Computed values

According to DFT-r2SCAN, YNbB<sub>3</sub> (P2<sub>1</sub>/m, No. 11) (remark: metallic, and in good metals electrons carry most of the heat) has a bulk over shear modulus of 1.20, a longitudinal sound speed of 8.13 km/s, a transverse sound speed of 5.11 km/s, a mean sound speed of 5.63 km/s, a Debye temperature of 728 K and a minimum lattice thermal conductivity of 1.9 W/(m K).
At the DFT-HSE06 level, K7NbAs4 (Pmn21) shows a calculated least direct gap of 1.93 eV and a calculated band gap with spin-orbit coupling of 1.89 eV. In the lab, K7NbAs4 (Pmn21) shows a band gap of 1.8 eV.
At the PET-OMat-S (machine-learned potential) level, Ti<sub>4</sub>RuRh (P4/mmm, No. 123) shows a formation energy of -0.57 eV/atom.
According to r²SCAN with HSE06 band edges, a magnesium interstitial in MgTa<sub>2</sub>O<sub>6</sub> (Pbcn, No. 60) (remark: further charges may be stable) has a zero phonon line (hole capture at charge +1) of 4.90 eV, a mean phonon energy (hole capture at charge +1) of 79 meV and an emission peak if radiative (hole capture at charge +1) of 4.11 eV.